r2SCAN meta-GGA run on TbAg2Si2 (I4/mmm) finished: bulk modulus = 108 GPa
r2SCAN meta-GGA run on SrMgAgSn2 (I-4m2) finished: bulk modulus = 49 GPa
r2SCAN meta-GGA run on B6Lu2Ni21 (Fm-3m, no. 225) finished: bulk modulus = 224 GPa
rVV10 run on AlGeTe3 (C2/m, no. 12) finished: bulk modulus = 28 GPa
PBEsol+D3(BJ) run on CsI6Sb (R-3m, no. 166) finished: bulk modulus = 23 GPa
r²SCAN+U run on CdO3V (Pnma, no. 62) finished: bulk modulus = 94 GPa
r2SCAN meta-GGA run on TaV4W5 (P4/mmm, no. 123) finished: bulk modulus = 257 GPa
r2SCAN meta-GGA run on C4NbScZr2 (P2/m, no. 10) finished: bulk modulus = 233 GPa
r2SCAN meta-GGA run on AlHfPt2Sr (I-4m2, no. 119) finished: bulk modulus = 103 GPa
MACE-MPA-0 (machine-learned potential) run on Pd3Ta (Pmmn, no. 59) finished: bulk modulus = 200 GPa
PET-OMat-S (machine-learned potential) run on V4MnCrAl2 (Pmmm), 2 + 2 superlattice finished: bulk modulus = 144 GPa
r2SCAN meta-GGA run on CdLu3N (Pm-3m, no. 221) finished: bulk modulus = 100 GPa
r²SCAN+U run on Mn2MoO9Sr3 (P-3m1, no. 164) finished: bulk modulus = 157 GPa
DFT (PBEsol) run on SrCaAgBi (F-43m) finished: bulk modulus = 38 GPa
r2SCAN meta-GGA run on Ca3Ga2Si4 (C2/m, no. 12) finished: bulk modulus = 61 GPa
r2SCAN meta-GGA run on MgS4Sc8 (I4/m, no. 87) finished: bulk modulus = 71 GPa
r²SCAN+rVV10 run on S3Sb4 (R-3m, no. 166) finished: bulk modulus = 36 GPa
r²SCAN+U run on SnVSbO6 (P42nm) finished: bulk modulus = 216 GPa
r²SCAN+rVV10 run on InVO4 (Cmcm) finished: bulk modulus = 88 GPa [expt.: bulk modulus = 69 GPa (CrVO4-type)]
r2SCAN meta-GGA run on calcium dodecaboride (Fm-3m, no. 225) finished: bulk modulus = 206 GPa
MACE-MPA-0 (machine-learned potential) run on CGaTaZr (P-3m1, no. 164) finished: bulk modulus = 148 GPa
r2SCAN meta-GGA run on Mo3NZn2 (P4_132, no. 213) finished: bulk modulus = 242 GPa
r2SCAN meta-GGA run on As2LaPd5 (Immm, no. 71) finished: bulk modulus = 133 GPa
r2SCAN meta-GGA run on Pt3Zn (I4/mmm, no. 139) finished: bulk modulus = 235 GPa
r²SCAN+U run on AlRh3Ir8V12O48 (C2/m) finished: bulk modulus = 110 GPa
r2SCAN meta-GGA run on ScRuB2 (Pnma) finished: bulk modulus = 217 GPa
r2SCAN meta-GGA run on Dy3La2Pt4 (P2_1/c, no. 14) finished: bulk modulus = 85 GPa
r2SCAN meta-GGA run on CsKSe (P4_2/mmc, no. 131) finished: bulk modulus = 15 GPa
PET-OMat-S (machine-learned potential) run on AsCs2Cu2PRb2 (Pm, no. 6) finished: bulk modulus = 16 GPa
BEEF-vdW run on tungsten tetraboride (P6_3/mmc, no. 194) finished: bulk modulus = 294 GPa [expt.: WB4 (hexagonal hP10, P63/mmc): bulk modulus = 262.5 GPa (single crystal, 295 K, single-crystal X-ray diffraction under pressure to 54 GPa)]
r2SCAN meta-GGA run on Ag2AuPd (P4/mmm, no. 123) finished: bulk modulus = 134 GPa
r2SCAN meta-GGA run on La2Ru2Si (C2/c, no. 15) finished: bulk modulus = 89 GPa